Calculated properties

Q: What does HSE06 give for AgCoF6 in P-1?
A: The computed least direct gap is 2.33 eV.

Task: estimate the PET-MAD-S 1.6 (machine-learned potential) result for WMoO6 in R3m (-0.5% biaxial strain in the (0001) plane).
Answer: volume 14.1 Å³ per atom

Task: estimate the r²SCAN result for Y12Fe3In2 in I4/mmm.
Answer: electrons per atom (filled shells, Y 4d) 2.0, band centre from the Fermi level (filled shells, Y 4d) -1.35 eV, electrons per atom (filled shells, Fe 3d) 6.7, band centre from the Fermi level (filled shells, Fe 3d) -2.33 eV, electrons per atom (filled shells, In 5s) 1.2 and band centre from the Fermi level (filled shells, In 5s) -5.61 eV

Q: What does r2SCAN+rVV10 give for monolayer α-In2Se3 (octahedral In down) in contact with HfSiS?
A: The unrelaxed work of separation is 0.328 J/m², the spacing is 3.05 Å, the work function of the contact is 4.71 eV and the change of vacuum level on adding the sheet is -0.793 eV.

Q: What does r2SCAN+rVV10 give for Ga3Cl7 in Pna2_1?
A: The bulk over shear modulus is 2.10, the longitudinal sound speed is 2.59 km/s, the transverse sound speed is 1.40 km/s, the mean sound speed is 1.56 km/s, the Debye temperature is 156 K and the minimum lattice thermal conductivity is 0.34 W/(m K).

Q: What does PBEsol+DMFT give for Na2InFeO4 in P2/m?
A: The largest lasting moment of a d shell in the paramagnet is 4.749 μB and the largest instantaneous moment of a d shell is 4.772 μB.

Q: What does r2SCAN+rVV10 give for Rb2KAg3Bi2 in R-3m?
A: The electron density of states mass is 0.51 m_e, the effective density of conduction states at 300 K is 9e+18 per cm³, the distance to the next conduction band is 0.40 eV, the hole mass is 0.89 m_e, the hole density of states mass is 4.9 m_e and the effective density of valence states at 300 K is 2.7e+20 per cm³.

Task: estimate the r²SCAN result for NpAsSe in P2_1/m.
Answer: electrons per atom (filled shells, Np 6d) 2.1, electrons per atom (filled shells, Np 5f) 4.2, band centre from the Fermi level (filled shells, Np 5f) -0.80 eV, electrons per atom (filled shells, As 4s) 1.6, band centre from the Fermi level (filled shells, As 4s) -10.89 eV and electrons per atom (filled shells, As 4p) 3.3

Task: estimate the r²SCAN result for Ba11InSb3As6 in Iba2 (temperature: 300).
Answer: share of the heat-carrying phonons' scattering that is by four-phonon collisions at 300 K by the Boltzmann equation in r2SCAN 17.9 % and free path beyond which half of the heat is carried at 300 K by the Boltzmann equation in r2SCAN 9.9 nm

Task: estimate the HSE06 result for AlCrO2Cl2 in Pmm2.
Answer: computed band gap 3.96 eV

Task: estimate the r²SCAN result for YMnGe in P4/nmm.
Answer: colour CIELAB (L*) 75, colour CIELAB (a*) 3, colour CIELAB (b*) 4 and colour CIELAB (C*) 5

Task: estimate the PBEsol+SOC result for V2Se3Te in P-6m2.
Answer: magnetic moment 0.30 μB per atom

Task: estimate the r2SCAN+rVV10 result for Rb2BeGeSe4 in Fddd.
Answer: field gradient Vzz (Rb) 3.26 ×10²¹ V/m², field gradient's asymmetry (Rb) 0.37, quadrupole coupling size (Rb) 10.5 MHz, highest NQR line (Rb) 5.39 MHz, field gradient Vzz (Be) 0.048 ×10²¹ V/m² and field gradient's asymmetry (Be) 0.64

Task: estimate the r²SCAN result for Sc2Fe3Ga in R-3m.
Answer: elastic constant (C11) 220 GPa, elastic constant (C12) 61.0 GPa, elastic constant (C13) 52.3 GPa, elastic constant (C33) 201 GPa, elastic constant (C44) 59.4 GPa and elastic constant (C14) 3.5 GPa

Q: What does r2SCAN+rVV10 give for FeCrSe4 in C2/m?
A: The mean Bader charge (Fe) is 0.89 e, the mean Bader charge (Cr) is 1.21 e and the mean Bader charge (Se) is -0.53 e.

Q: What does r²SCAN give for Au6InSb in P4/mmm?
A: The electrons per atom (filled shells, Au 5d) is 9.7, the band centre from the Fermi level (filled shells, Au 5d) is -4.52 eV, the electrons per atom (filled shells, In 5s) is 1.3, the band centre from the Fermi level (filled shells, In 5s) is -6.24 eV, the electrons per atom (filled shells, In 5p) is 2.4 and the band centre from the Fermi level (filled shells, In 5p) is -4.39 eV.

Q: What does r²SCAN give for SrPd4Si2 in P4_2/mnm (remark: metallic, and in good metals electrons carry most of the heat)?
A: The bulk over shear modulus is 2.66, the longitudinal sound speed is 4.99 km/s, the transverse sound speed is 2.50 km/s, the mean sound speed is 2.80 km/s, the Debye temperature is 325 K and the minimum lattice thermal conductivity is 0.84 W/(m K).

Task: estimate the r²SCAN result for YNi3Ga2 in P6/mmm.
Answer: nearest neighbours (Ni–Ga) 2.41 Å and nearest neighbours (Y–Ga) 2.99 Å

Task: estimate the WC result for SrLa2SnO6 in R-3 (under uniaxial strain of -3% in the [11-20] direction).
Answer: energy relative to the unstrained cell 6.561 meV/atom and uniaxial stress, positive in tension -4.346 GPa

Q: What does r2SCAN+rVV10 give for Cu3Au(111)/W-terminated tungsten carbide-type WC(0001)?
A: The work of separation is 3.84 J/m², the work of adhesion (at most twice the metal's surface energy) is 3.26 J/m², the contact angle is 0 degrees and the spacing is 2.25 Å.

Q: What does r²SCAN give for MgPd4Zn2Ga in P4/mmm?
A: The shear modulus is 44.4 GPa, the Young's modulus is 121 GPa, the Poisson ratio is 0.36, the density is 9.35 g/cm³, the hydrostatic bulk modulus is 143 GPa and the universal anisotropy index is 2.8.

Task: estimate the AM05+U result for wurtzite ZnTe in P63mc (-1.2% biaxial strain in the (10-10) plane).
Answer: mean electronic relative permittivity 8.200 and long-wavelength refractive index (mean over directions) 2.864
As measured, unstrained ZnTe (F-43m) has an electronic permittivity of 7.28. As measured, unstrained ZnTe (cubic, point group -43m, F-43m) has a refractive index of 2.93 (single crystal, at 690 nm).

Q: What does r²SCAN give for CaGaNbO5 in C2/c?
A: The formation energy is -2.83 eV per atom.

Task: estimate the r²SCAN result for SrCu2GaSe4 in I-42m.
Answer: mean Bader basin volume (Sr) 18.9 Å³, mean Bader basin volume (Cu) 16.2 Å³, mean Bader basin volume (Ga) 13.5 Å³ and mean Bader basin volume (Se) 29.4 Å³

Task: estimate the r²SCAN result for MnPdCu2 in P4/mmm.
Answer: mean interband ε2 from 800 to 2500 nm 34

Task: estimate the r2SCAN+U result for MnScInF6 in P312 (remark: without LO-TO splitting).
Answer: highest zone-center phonon 480 cm⁻¹

Task: estimate the G0W0 with the Bethe-Salpeter equation (from r2SCAN) result for BaAl2GeS6 in P1 (remark: estimated for the indirect exciton, with the direct one at 4.11 eV).
Answer: computed optical gap by G0W0 and the Bethe-Salpeter equation 4.01 eV

Task: estimate the r²SCAN result for AmSb5O12 in R-3m.
Answer: magnetic moment 0.33 μB per atom

Task: estimate the r2SCAN+U result for Ba2YWO6 in P42/m.
Answer: mean on site force constant (Ba) 85 N/m, mean on site force constant (Y) 264 N/m, mean on site force constant (W) 526 N/m and mean on site force constant (O) 167 N/m

Task: estimate the MS1 result for Cs4H4TeS3 in Cm.
Answer: computed smallest direct gap 1.810 eV

Task: estimate the SevenNet-l3i5 (machine-learned potential) result for Ba2RuZnN in P4/mmm (remark: doubtful: it relaxed to a cell whose proportions differ from the given one's by over 8%).
Answer: volume 25.6 Å³ per atom

Q: What does r2SCAN+rVV10 give for C2H6N4O4PRb in Fdd2?
A: The electron effective mass is 11.00 electron masses.